First-principles data

Compound & Symmetry & System & Method & Remark & Mean linear thermal expansion coefficient at 300 K [10⁻⁶/K] & Mean Grüneisen parameter at 300 K & Heat capacity at constant pressure at 300 K [J/(mol K)] & Entropy at 298.15 K [J/(mol K)] & measured \\
\hline
rock-salt CsF & Fm-3m & - & DFT-LDA & - & 25.33 & 1.605 & 50.08 & 87.96 & linear thermal expansion coefficient = 31.7 10⁻⁶/K (B1, 303 to 348 K), Grüneisen parameter = 1.49 (expansion), heat capacity = 12.1 cal/(mol K) (298 K), standard entropy = 92.8 J/(mol K) (298 K) \\
MoV$_{2}$B$_{6}$ & R$\bar{3}$m, no. 166 & - & GGA-PBEsol & - & 6.348 & 1.764 & 144.99 & 111.78 & - \\
Pd$_{3}$Ir & Pm$\bar{3}$m, no. 221 & - & GGA-PBEsol & - & 9.064 & 2.363 & 101.00 & 141.80 & - \\
antifluorite Li2Te & Fm-3m & - & DFT-LDA & - & 22.41 & 1.163 & 68.25 & 87.00 & - \\
B1 cesium chloride (CsCl) & - & - & GGA-PBEsol & - & 35.04 & 1.575 & 51.64 & 104.46 & CsCl (Pm-3m): linear thermal expansion coefficient = 46 10⁻⁶/K, Grüneisen parameter = 1.97 (at normal volume (V/V0 = 1)), heat capacity = 52.48 J/(mol K) (300 K), standard entropy = 101.17 J/(mol K) (298 K) \\
NaH & Fm-3m & - & GGA-PBEsol & doubtful & 34.89 & 1.222 & 35.60 & 38.08 & linear thermal expansion coefficient = 64 10⁻⁶/K (295 K, quoted from Handbook of Physical Quantities), heat capacity = 36.4 J/(mol K) (298.15 K, evaluated compilation), standard entropy = 40.02 J/(mol K) (298 K) \\
rock-salt rubidium chloride (RbCl) & - & - & GGA-PBEsol & - & 37.79 & 1.615 & 51.70 & 95.30 & linear thermal expansion coefficient = 38.13 10⁻⁶/K (powder, 293 to 463 K, X-ray diffraction), Grüneisen parameter = 1.606 (rock salt, 295 K), heat capacity = 12.3 cal/(mol K) (298 K), standard entropy = 95 J/(mol K) (298 K) \\
B1 lithium hydride (LiH) & - & - & DFT-LDA & doubtful & 25.41 & 1.073 & 26.64 & 17.248 & linear thermal expansion coefficient = 35.2 10⁻⁶/K (NaCl type, 293 K, true coefficient, dilatometry), heat capacity = 29 J/(mol K) (298 K), standard entropy = 20 J/(mol K) (cubic) \\
NbTi$_{2}$B$_{6}$ & R$\bar{3}$m, no. 166 & - & GGA-PBE & - & 5.096 & 1.398 & 139.77 & 95.04 & - \\
RhPt & P4/mmm & - & PET-OMAD-S (machine-learned potential) & - & 8.944 & 2.703 & 48.58 & 68.22 & - \\
BeTe (beryllium telluride) & F$\bar{4}$3m, no. 216 & at 4 GPa & DFT-LDA & - & 5.180 & 0.772 & 39.66 & 49.98 & BeTe (F-43m) at ambient pressure: linear thermal expansion coefficient = 7.66 10⁻⁶/K (300 K, handbook value) \\
zinc-blende boron phosphide (BP) & - & - & PET-OMAD-S (machine-learned potential) & - & 2.808 & 0.619 & 30.26 & 21.50 & linear thermal expansion coefficient = 3.65 10⁻⁶/K (zincblende), heat capacity = 30.25 J/(mol K) (zincblende, 298.15 K), standard entropy = 26.8 J/(mol K) (zincblende, 298.15 K) \\
KF (potassium fluoride) & Fm$\bar{3}$m, no. 225 & - & GGA-PBEsol & - & 33.48 & 1.619 & 49.54 & 66.56 & linear thermal expansion coefficient = 31.7 10⁻⁶/K (NaCl structure, 300 K, dilatometer), Grüneisen parameter = 1.48 (expansion), heat capacity = 49.6 J/(mol K) (323 K), standard entropy = 66.57 J/(mol K) (298 K) \\
ordered Sc$_{0.5}$Ga$_{0.5}$N & Cm, no. 8 & - & GGA-PBEsol & - & 5.518 & 0.975 & 37.30 & 34.12 & - \\
Mg4SnGe & P4/mmm & - & GGA-PBEsol & - & 16.09 & 1.417 & 143.04 & 193.80 & - \\
face-centered cubic metallic lead (Pb) & - & at 1 GPa & GGA-PBEsol & - & 20.75 & 2.275 & 26.22 & 61.34 & Pb (Fm-3m) at ambient pressure: linear thermal expansion coefficient = 29 10⁻⁶/K (at STP), Grüneisen parameter = 2.8, heat capacity = 26.1 J/(mol K) (273 K); Pb (cubic, Fm-3m) at ambient pressure: standard entropy = 64.81 J/(mol K) (298 K) \\
B1 potassium bromide (KBr) & - & - & GGA-PBE & - & 43.59 & 1.637 & 52.32 & 99.40 & linear thermal expansion coefficient = 42 10⁻⁶/K (rock-salt), Grüneisen parameter = 1.45 (298 K, thermodynamic Grüneisen parameter), heat capacity = 12.82 cal/(mol K) (298 K), standard entropy = 22.9 cal/(mol K) (298 K) \\
BeHf$_{3}$ & P6$_{3}$/mmc, no. 194 & - & PET-OMAD-S (machine-learned potential) & - & 9.259 & 1.309 & 94.04 & 150.24 & - \\
cubic SrF2 & Fm-3m & - & PET-OMAD-S (machine-learned potential) & - & 18.75 & 1.747 & 70.14 & 82.71 & linear thermal expansion coefficient = 18.04 10⁻⁶/K (CaF2 structure, 298 K, X-ray camera), Grüneisen parameter = 1.65 (high-temperature value, thermal expansion), heat capacity = 69.9 J/(mol K) (295 K), standard entropy = 82.1 J/(mol K) (298 K) \\
GaSb (gallium antimonide) & - & - & GGA-PBEsol & - & 6.458 & 0.728 & 47.80 & 77.32 & linear thermal expansion coefficient = 6.02 10⁻⁶/K (zincblende, 300 K), Grüneisen parameter = 0.75 (high-temperature value, thermal expansion), heat capacity = 48.5 J/(mol K) (298.15 K), standard entropy = 76.1 J/(mol K) (298 K) \\
YLaS$_{2}$ & P4/mmm, no. 123 & - & PET-OMAD-S (machine-learned potential) & - & 7.664 & 1.286 & 93.64 & 129.28 & - \\
RuSiO4 & I41md & - & GGA-PBEsol & - & 4.181 & 1.203 & 98.16 & 69.18 & - \\
zinc-blende beryllium selenide (BeSe) & F$\bar{4}$3m, no. 216 & - & PET-OMAD-S (machine-learned potential) & - & 7.113 & 0.835 & 39.68 & 43.70 & - \\
rock-salt lithium bromide (LiBr) & Fm$\bar{3}$m, no. 225 & at 10 GPa & GGA-PBEsol & - & 16.32 & 1.461 & 45.24 & 55.88 & LiBr (Fm-3m) at ambient pressure: linear thermal expansion coefficient = 49 10⁻⁶/K (273 K), Grüneisen parameter = 1.7 (298 K, thermal expansion), heat capacity = 48.91 J/(mol K) (298 K); LiBr (cubic, Fm-3m) at ambient pressure: standard entropy = 74.1 J/(mol K) (298 K) \\
ordered K$_{0.5}$Na$_{0.5}$ & Pm$\bar{3}$m, no. 221 & - & GGA-PBEsol & doubtful & 71.32 & 1.433 & 27.45 & 56.31 & - \\
CaO (quicklime) & - & - & PET-OMAD-S (machine-learned potential) & - & 12.01 & 1.525 & 43.10 & 41.22 & linear thermal expansion coefficient = 12.9 10⁻⁶/K (NaCl type), Grüneisen parameter = 1.27, heat capacity = 42 J/(mol K) (single crystal, 298 K), standard entropy = 38.1 J/(mol K) (lime, 298.15 K) \\
Al$_{4}$PN$_{3}$ & P$\bar{4}$3m, no. 215 & - & PET-OMAD-S (machine-learned potential) & - & 1.215 & 0.248 & 140.64 & 111.44 & - \\
B1 strontium selenide (SrSe) & - & - & GGA-PBE & - & 15.62 & 1.494 & 49.64 & 83.44 & - \\
CsCl-type ZrRu & - & - & GGA-PBEsol & - & 6.433 & 1.649 & 47.94 & 63.40 & - \\
ZnSe (zinc(II) selenide) & - & - & PET-OMAD-S (machine-learned potential) & - & 6.919 & 0.740 & 47.54 & 72.68 & linear thermal expansion coefficient = 7.2 10⁻⁶/K (300 K), Grüneisen parameter = 0 (zincblende, low-temperature limit, from thermal expansion), heat capacity = 49 J/(mol K) (sphalerite), standard entropy = 16.8 cal/(mol K) (298 K) \\
rock-salt lithium chloride (LiCl) & Fm$\bar{3}$m, no. 225 & - & GGA-PBE & - & 50.29 & 2.131 & 50.96 & 61.62 & linear thermal expansion coefficient = 44.1 10⁻⁶/K (298 K), Grüneisen parameter = 1.82, heat capacity = 48 J/(mol K) (298.15 K, evaluated compilation), standard entropy = 59.33 J/(mol K) (298.15 K) \\
LiKTe & P4/nmm, no. 129 & - & PET-OMAD-S (machine-learned potential) & - & 32.28 & 1.393 & 73.41 & 115.71 & - \\